First-principles data

BaCuN (No. 15)
functional: DFT-HSE06
computed minimum direct band gap: 0.53 eV

CaMg2OsH8 (No. 164)
functional: DFT-HSE06
computed minimum direct band gap: 4.68 eV

SrCd2P2 (P-3m1)
functional: r²SCANh
computed minimum direct band gap: 1.68 eV
density: 5.20 g cm⁻³
E_compound − E_competing phases: -106 meV atom⁻¹
lab value: band gap 1.29 eV (a direct gap, at 298 K, by photoluminescence, on a powder)

AcTeI (No. 14)
functional: DFT-HSE06
computed minimum direct band gap: 2.66 eV

CsSrBr3 (Cmcm)
functional: DFT-r2SCAN
computed minimum direct band gap: 5.19 eV

Mg3V2O5 (No. 160)
functional: r²SCAN+U
computed minimum direct band gap: 2.35 eV

CaCO3 (Ama2)
functional: PBE0
computed minimum direct band gap: 7.84 eV
density: 2.66 g cm⁻³
E_compound − E_competing phases: 48 meV atom⁻¹
lab value: CaCO3 (calcite, R-3c): density 2.7 g/cm³

NaVN2 (No. 122)
functional: DFT-HSE06
computed minimum direct band gap: 2.55 eV